Calculated properties

At the HSE06 level, RbAs2Se4 (space group P-1) shows a calculated smallest direct band-gap energy E$_{g}$,dir of 2.16 eV and a calculated SOC-corrected band gap of 1.81 eV. At the r2SCAN+U level, rhombohedral Li$_{4}$VCl$_{6}$F (space group R3m) shows a calculated smallest direct band-gap energy E$_{g}$,dir of 1.64 eV. According to HSE06, rhombohedral ordered Ga$_{0.5}$Al$_{1.5}$O$_{3}$ (space group R-3) has a calculated smallest direct band-gap energy E$_{g}$,dir of 6.93 eV and a calculated SOC-corrected band gap of 6.88 eV. Experimentally, Ga0.5Al1.5O3 (alloy, R-3c) has a band gap of 7.88 eV (film, XPS energy-loss onset). At the HSE06 level, orthorhombic NaBC$_{4}$O$_{8}$ (space group Cmcm) shows a calculated smallest direct band-gap energy E$_{g}$,dir of 5.46 eV and a calculated SOC-corrected band gap of 5.41 eV. At the r²SCAN level, Gd2Mo4O15 (space group P-1) shows a calculated smallest direct band-gap energy E$_{g}$,dir of 2.83 eV. According to r2SCANh, orthorhombic KNb$_{3}$O$_{8}$ (space group Cmcm) (on the r2SCAN structure) has a calculated smallest direct band-gap energy E$_{g}$,dir of 4.07 eV. According to HSE06, orthorhombic VF$_{2}$ (space group Pnma) has a calculated smallest direct band-gap energy E$_{g}$,dir of 3.61 eV. According to HSE06, Cr2SeSI2 (space group P21/m) has a calculated smallest direct band-gap energy E$_{g}$,dir of 1.24 eV. At the HSE06 level, triclinic K$_{2}$C$_{5}$O$_{9}$N$_{8}$ (space group P-1) shows a calculated smallest direct band-gap energy E$_{g}$,dir of 3.64 eV and a calculated SOC-corrected band gap of 3.60 eV. At the r²SCAN level, monoclinic ZrS$_{2}$ (space group C2/m) shows a calculated smallest direct band-gap energy E$_{g}$,dir of 1.46 eV. According to HSE06, triclinic ordered AgTe$_{0.5}$S$_{0.5}$ (space group P1) has a calculated smallest direct band-gap energy E$_{g}$,dir of 1.21 eV, a calculated SOC-corrected band gap of 1.01 eV and a calculated direct band gap with SOC of 1.15 eV. According to r2SCAN+U+rVV10, rhombohedral Cs$_{2}$MnInCl$_{6}$ (space group R-3m) has a calculated smallest direct band-gap energy E$_{g}$,dir of 1.23 eV. According to HSE06, NpO2(CO3) (space group Imm2) has a calculated smallest direct band-gap energy E$_{g}$,dir of 3.54 eV. According to HSE06, orthorhombic CrTaO$_{4}$ (space group Cmmm) has a calculated smallest direct band-gap energy E$_{g}$,dir of 2.72 eV and a calculated SOC-corrected band gap of 2.68 eV. Experiment gives CrTaO4 (alloy, P42/mnm) a band gap of 2.82 eV (UV-vis diffuse reflectance). At the r²SCAN level, Tl2AcMnO6 (space group P1) shows a calculated smallest direct band-gap energy E$_{g}$,dir of 0.48 eV and a calculated SOC-corrected band gap of 0.34 eV. At the r2SCAN+rVV10 level, Tl2SeCl6 (space group Fm-3m) shows a calculated smallest direct band-gap energy E$_{g}$,dir of 2.70 eV and a calculated SOC-corrected band gap of 2.45 eV. At the HSE06 level, rhombohedral Tl$_{3}$Np$_{3}$ZrS$_{8}$ (space group R-3m) shows a calculated smallest direct band-gap energy E$_{g}$,dir of 0.88 eV. At the HSE06 level, orthorhombic Ca$_{2}$PtO$_{4}$ (space group Imma) shows a calculated smallest direct band-gap energy E$_{g}$,dir of 2.88 eV, a calculated SOC-corrected band gap of 2.77 eV and a calculated direct band gap with SOC of 2.89 eV. According to HSE06, monoclinic Co$_{3}$Fe(PO$_{4}$)$_{4}$ (space group Pm) has a calculated smallest direct band-gap energy E$_{g}$,dir of 2.85 eV. According to HSE06, orthorhombic TlNiUTe$_{3}$ (space group Cmcm) has a calculated smallest direct band-gap energy E$_{g}$,dir of 1.22 eV. At the HSE06 level, tetragonal RbSmSe$_{4}$ (space group P4/nbm) (remark: 4f levels left out) shows a calculated smallest direct band-gap energy E$_{g}$,dir of 2.11 eV. At the HSE06 level, SbS2 (space group C2/m) shows a calculated smallest direct band-gap energy E$_{g}$,dir of 1.35 eV, a calculated SOC-corrected band gap of 1.34 eV and a calculated direct band gap with SOC of 1.34 eV. According to HSE06, orthorhombic C$_{14}$H$_{12}$InN$_{5}$O$_{8}$ (space group Aea2) has a calculated smallest direct band-gap energy E$_{g}$,dir of 4.33 eV and a calculated SOC-corrected band gap of 4.29 eV. According to r2SCAN+rVV10, Rb2NaAgBr4 (space group Imma) has a calculated smallest direct band-gap energy E$_{g}$,dir of 3.22 eV. At the r2SCAN+rVV10 level, MgAu2S2 (space group P-1) shows a calculated smallest direct band-gap energy E$_{g}$,dir of 2.11 eV. According to HSE06, wurtsalt ZnZrN2 (space group P3m1) has a calculated smallest direct band-gap energy E$_{g}$,dir of 3.96 eV, a density ρ of 6.26 g/cm3 and an energy above the convex hull of competing phases of -38 meV per atom. According to r2SCAN+rVV10, NaTlCd2Cl6 (space group C2/c) has a calculated smallest direct band-gap energy E$_{g}$,dir of 3.87 eV and a calculated SOC-corrected band gap of 3.57 eV. At the r2SCAN+rVV10 level, Tb2CBrCl (space group P3m1) (remark: 4f levels left out) shows a calculated smallest direct band-gap energy E$_{g}$,dir of 1.02 eV. According to HSE06, monoclinic Na$_{2}$Pb$_{2}$MgO$_{6}$ (space group C2/m) has a calculated smallest direct band-gap energy E$_{g}$,dir of 2.86 eV, a calculated SOC-corrected band gap of 2.71 eV and a calculated direct band gap with SOC of 2.86 eV. At the r2SCAN+rVV10 level, BaTeS3 (space group Pna21) shows a calculated smallest direct band-gap energy E$_{g}$,dir of 1.56 eV and a calculated SOC-corrected band gap of 1.44 eV. At the HSE06 level, CsKCd2As2 (space group P4mm) shows a calculated smallest direct band-gap energy E$_{g}$,dir of 0.93 eV and a calculated SOC-corrected band gap of 0.74 eV. At the HSE06 level, tetragonal SiS$_{2}$ (space group P4$_{2}$/nmc) shows a calculated smallest direct band-gap energy E$_{g}$,dir of 3.09 eV.